Within r²SCAN, Be2GaN (P6_3/mmc, hexagonal) is found to have a magnetic moment of 0.00 Bohr magnetons per atom.

potassium chromite (R-3m, rhombohedral) was studied in r2SCAN+U, where its magnetic moment equals 0.00 Bohr magnetons per atom.

TiGeSi (C2/c, monoclinic) was studied in r²SCAN, where its magnetic moment equals 0.00 Bohr magnetons per atom.

NH4FeMo2O8 (Pnma) was studied in r2SCAN+U, where its magnetic moment equals 0.00 Bohr magnetons per atom.

In3WO6 (P-1, triclinic) was studied in r2SCAN+rVV10, where its magnetic moment equals 0.00 Bohr magnetons per atom.

V5CoRu6 (Cmmm, orthorhombic) was studied in r²SCAN, where its magnetic moment equals 0.03 Bohr magnetons per atom.

zinc telluride was studied in PBE0, where its magnetic moment equals 0.00 Bohr magnetons per atom.

Within GGA-PBEsol, UGa2 (P6/mmm, hexagonal) (remark: doubtful: the cell's symmetry or starting geometry may have kept it from a lower structure) is found to have a magnetic moment of 0.69 Bohr magnetons per atom. Measurements on it find a saturation moment per atom of 0.98 μB (single crystal, 2 K, SQUID magnetometry).